Computed values

| Compound | Symmetry | System | measured | Theory | Remark | Result |
|---|---|---|---|---|---|---|
| CaO2 | Pna21 | - | - | DFT-r2SCAN | signs depend on the cell's orientation | Pockels coefficient r33 -2.74 pm/V; Pockels coefficient r23 -1.18 pm/V; Pockels coefficient r13 -1.06 pm/V; Pockels coefficient r42 -0.40 pm/V; Pockels coefficient r51 -0.32 pm/V |
| laitakarite (Bi4Se3) | - | substitutional P impurity at the Bi site (P_Bi) (3-fold site), substitution level 1/16 | - | DFT (LDA) | doubtful: it includes the strain energy of another functional's geometry | substitution energy 0.38 eV |
| CuI3Tl2 | Pnnm | - | - | r2SCAN + SOC | - | spin-splitting energy ΔE (VB) 0.00 meV; coefficient α of the SOC-induced valence-band spin splitting 0.00 eV Å; spin splitting of the conduction band 0.00 meV; spin-splitting parameter α of the conduction band 0.00 eV Å |
| Sr2Au2Bi | P4/mbm | - | - | r2SCAN+rVV10 | - | CIELAB lightness L* 79; CIELAB red-green coordinate a* -1; CIELAB b* 13; metric chroma C*ab 13 |
| C2H3N | P21/c | at p = 6 GPa | C2H3N (P21/c) at ambient pressure: highest zone-centre phonon = 3000 cm⁻¹ (81 K, infrared transmission) | DFT (LDA) | without LO-TO splitting | ω_max(Γ) 3029 cm^-1 |
| Ba2CuO4 | I4/mmm | - | - | DFT-r2SCAN | - | shear modulus 47.5 GPa; Young's modulus 123 GPa; ν 0.29; crystallographic density Dx 6.44 g/cc; bulk modulus (K) 99.0 GPa; universal anisotropy index A^U 0.33 |
| MgBeTe2 | P3 | - | - | r2SCAN+rVV10 | - | net magnetic moment μ 0.00 Bohr magnetons per atom |
| Na2Mg(SO4)2·16H2O | P-1 | - | - | r2SCAN+rVV10 | - | magnitude of the Mg quadrupole coupling constant 3.91 MHz; highest Mg NQR frequency 1.17 MHz; Vzz(S) 0.30 ×10²¹ V/m²; S quadrupolar asymmetry parameter ηQ 0.94; magnitude of the S quadrupole coupling constant 0.505 MHz; highest S NQR frequency 0.287 MHz |
| Mg5NiZn4 | P4/mmm | - | - | DFT-r2SCAN | - | spectral extent of optical hyperbolicity 0.00 eV; interband ε2 averaged over 800–2500 nm 68 |
| CuSr6Zn5 | Cmmm | - | - | DFT-r2SCAN | - | single-crystal elastic constant C44 19.5 GPa; single-crystal elastic constant C55 19.4 GPa; single-crystal elastic constant C66 16.4 GPa |
| Ga3AlP4 | I-42m | - | - | DFT-r2SCAN | - | specific heat (300 K) 0.478 kJ/(kg K) |
| BaZn(CN2)2 | Pbca | - | - | DFT-r2SCAN | - | Vzz(Ba) -7.31 ×10²¹ V/m²; Ba quadrupolar asymmetry parameter ηQ 0.41; magnitude of the Ba quadrupole coupling constant 41.7 MHz; highest Ba NQR frequency 21.4 MHz; Vzz(Zn) -0.97 ×10²¹ V/m²; Zn quadrupolar asymmetry parameter ηQ 0.96 |